Calculated properties

Q: What does PET-MAD-S 1.6 (machine-learned potential) give for Sr2PdAg [R3m]?
A: The C44 is 13.07 GPa, the Poisson's ratio (Hill) is 0.319, the speed of sound (longitudinal, polycrystalline) is 3.317 km/s, the transverse acoustic velocity v_T in polycrystalline form is 1.710 km/s and the Θ_D (elastic) is 173.6 K.

Q: What does r2SCAN+rVV10 give for PdSb2(100) on TbVO4(110) (remark: this method failed a lab check: work of separation)?
A: The interface separation energy is 0.31 J/m².

Q: What does GW (G₀W₀@HSE06) give for Sn2Pb2SSe3 [P3m1] (at 4.5 GPa)?
A: The calculated band gap is 0.8 eV.

Task: estimate the r2SCAN+rVV10 result for HoSe2 [P4/nmm].
Answer: E_p,mid/E_p,max of the three principal plasma energies 1, solar-weighted absorptance of a planar surface 47 %, luminous transmittance in daylight (10 nm film) 79 %, plasmonic quality factor −ε_1/ε_2 at 633 nm 0.00, R at 633 nm 51 % and reflectance difference between polarizations at 633 nm 35 points

Task: estimate the r2SCAN+rVV10 result for CsNaHfSe3 [Cmcm].
Answer: electron effective mass 0.56 mₑ

When MgTa2O6 (P42/mnm) is measured, the volume is 11.38 Å³/atom (diffraction).
Task: estimate the WC result for MgTa2O6 [Imm2].
Answer: cell volume per atom 12 A^3/atom

Task: estimate the r²SCAN result for Ca2Ir2ZnGe3 [Cm].
Answer: C44 64.4 GPa, C55 40.1 GPa, C66 28.5 GPa, C15 -3.2 GPa, C25 1.7 GPa and C35 2.4 GPa

Q: What does r2SCAN+rVV10 give for LaMg3Bi3 [P63/m]?
A: The cell volume per atom is 37 A^3/atom.

Task: estimate the r²SCAN result for NiGeAs4 [P21/c].
Answer: magnitude of the Ge quadrupole coupling constant 5.83 MHz and highest pure quadrupole resonance frequency of germanium 0.932 MHz

Task: estimate the PET-OMat-S (machine-learned potential) result for the (110) face of Ta8Co [I4/mmm] (6.8 Å slab).
Answer: surface formation energy 2.5 J/m²

Q: What does r²SCAN give for LiPd3H4 [Cccm]?
A: The mass density is 8.08 g/cc, the energy above the lowest-energy combination of other phases is 15 meV per atom, the E_coh per atom is 3.14 eV atom⁻¹ and the total density of states (TDOS) at E_F is 0.13 per eV per atom.

Task: estimate the HSE06 result for Sc3LiIn3Si2 [P-62m] (fixed Sc3CuIn3Si2 cell).
Answer: D(E) averaged from about 0.2 eV below to about 0.2 eV above E_F 0.345 states/eV per atom